| Formula | Symmetry | System | Functional | Result | expt. |
|---|---|---|---|---|---|
| Ni₂AuCu | #119 | (100) facet, 5.5 Å film | PBEsol+DMFT | Sommerfeld parameter γ 88.96 mJ/(mol K²) | - |
| HfOs₂ | #194 | - | DFT (r2SCAN) | formation energy relative to the convex hull 87 meV per atom; E_coh 7.96 eV per atom; electronic density of states at the Fermi level N(EF) 0.85 per eV per atom; bare Sommerfeld coefficient 5.97 mJ/(mol K²); ρ 18.74 g/cc; formation enthalpy with spin-orbit coupling -0.465 eV per atom | Sommerfeld coefficient = 9.81 mJ/(mol K²) (from the heat capacity, on a polycrystal) |